DFT results

Crystal  Space group  System  Theory  Remark  Result  experiment
Y2Zr2O7  #40  -  DFT (r2SCAN)  -  atomic volume 13 Å³/atom  -
GaSi2HS  #160  -  r2SCAN+rVV10  -  layer-to-layer distance in the crystal 7.96 Å; minimum interlayer atom–atom distance 3.15 Å  -
SrYMgIn  #99  -  DFT (r2SCAN)  -  E_f -0.3 eV/atom  -
V5InC2  #71  -  DFT (r2SCAN)  -  bulk modulus K 213 GPa  -
Ni5Ge3  #65  -  DFT (r2SCAN)  -  stiffness matrix element C44 45.7 GPa; stiffness matrix element C55 59.0 GPa; stiffness matrix element C66 62.0 GPa  -
FeNi7  #225  -  EAM (force field)  -  minimum optical phonon frequency ω_min at the Γ point (imaginary modes negative) 127.2 cm⁻¹  -
CaCuIn2  #63  Ca vacancy (Vac_Ca) diffusion, path: the easiest  r2SCAN on a learned potential's paths  -  migration energy ΔEm 1.23 eV  -
YPSe3S  P-1  -  r2SCAN + SOC  -  intrinsic conductivity per unit relaxation time (σ/τ) at T = 900 K 0.00016 ×10¹⁸ per Ω m s  -
CaNi3O6  #148  -  r2SCAN+U  -  modulus of rigidity (G) 62 GPa; modulus of elasticity 159 GPa  -
Ta3Fe2  #123  -  DFT (r2SCAN)  -  L* value 78; a* (CIELAB colour) 0.00; b* coordinate in CIELAB colour space 0.00; chroma (C*ab) 0.00  -
CsHgBrCl2  #11  -  DFT (PBEsol)  -  electron effective mass 0.52 m_0  -
spinel ZnGa2O4  #227  neutral Ga vacancy defect (VGa), Ga-rich  DFT (r2SCAN)  -  unrelaxed defect formation energy 10.67 eV; change in net magnetic moment 1 μ_B  -
ScZr2ZnO  #123  -  DFT (r2SCAN)  -  interband contribution to ε2 at 3 eV 17; interband contribution to ε2 at 5 eV 6.2  -
MgPt  #123  -  HSEsol  -  minimum optical phonon frequency ω_min at the Γ point (imaginary modes negative) 248.3 cm⁻¹  -
Sc4AgZnAl2  #166  -  DFT (r2SCAN)  -  EFG tensor eigenvalue Vzz for Al -0.04 ×10²¹ V/m²; ηQ(Al) 0.00; Al quadrupolar coupling magnitude 0.154 MHz; max. NQR freq. (Al) 0.046 MHz  -
Ba2Sn  #62  mobile electrons  r2SCAN + SOC  The undoped crystal's own electrons and holes change the coefficient by 10 μV/K or more up to 10¹⁹ per cm³ at 600 K and up to 10¹⁹ at 900 K, and the second set's often at heavier doping and lower temperature too. Those values hang on the gap, and on giving electrons and holes the same relaxation time. r2SCAN usually makes a gap too narrow. HSE06 gives these bands a gap of 0.38 eV  (PF/τ)_max (300 K, abs(S) ≥ 100 μV/K) 2.3 ×10¹⁰ W/(m K² s); (PF/τ)_max (600 K, abs(S) ≥ 100 μV/K) 7.0 ×10¹⁰ W/(m K² s)  -
SrLaVO4  #107  -  r2SCAN+U  -  valence-band hole effective mass within the ab plane 25 m_0; c-axis hole mass mh,c 4.2 m_0  -
(100)-oriented NbFeNi2 surface  #139  7.2 Å film  PET-OMat-S (machine-learned potential)  -  surface energy σ 2.3 J/m²  -
ordered Sc0.75In0.25N  #139  -  DFT (r2SCAN)  -  minimum optical phonon frequency ω_min at the Γ point (imaginary modes negative) 175.9 cm⁻¹; orientation-averaged phonon thermal conductivity at 300 K 17.63 W/m-K; lattice thermal conductivity κ⊥ (normal to c) at 300 K 18.45 W/m-K; lattice thermal conductivity in the c direction at 300 K 15.99 W/m-K; κl,avg (300 K, no isotope scattering) 17.65 W/m-K  -
WH  #194  mobile electrons  r2SCAN + SOC  The undoped crystal's own electrons and holes change the coefficient by 10 μV/K or more up to 10²¹ per cm³ at 300 K, up to 10²¹ at 600 K and up to 10²¹ at 900 K, and the second set's often at heavier doping and lower temperature too. Those values, of which some even have their sign reversed, hang on the overlap, and on giving electrons and holes the same relaxation time. r2SCAN can close a real gap  Seebeck coefficient at 900 K and a carrier concentration of 1e+18 cm⁻³ 3 μV K⁻¹; Seebeck coefficient at 900 K and a carrier concentration of 1e+19 cm⁻³ 3 μV K⁻¹; Seebeck coefficient at 900 K and a carrier concentration of 1e+20 cm⁻³ 2 μV K⁻¹; Seebeck coefficient at 900 K and a carrier concentration of 1e+21 cm⁻³ 0 μV K⁻¹  -
RbYBr4  #15  -  DD-r2SCANH with spin-orbit coupling  -  DD-r²SCANH direct–fundamental gap difference Eg,dir − Eg 0.11 eV  -
Ca3WO6  R-3  self-trapped hole  DFT (r2SCAN)  -  polaron binding energy 0.87 eV; trap level above the valence band edge 2.37 eV; energy cost of the lattice distortion 1.50 eV  -
WB4  P63/mmc  -  BEEF-vdW  -  bulk modulus K 294 GPa  WB4 (hexagonal hP10, P63/mmc): bulk modulus 262.5 GPa (single crystal, 295 K, single-crystal X-ray diffraction under pressure to 54 GPa)
Ga3AlN4  Cm  Al on Ga's site, site 2a at 0 0 0, in the growth that favours it most  r2SCAN with HSE06 band edges  -  defect formation energy ΔHD,q (q = 0, EF = EV) -0.07 eV  -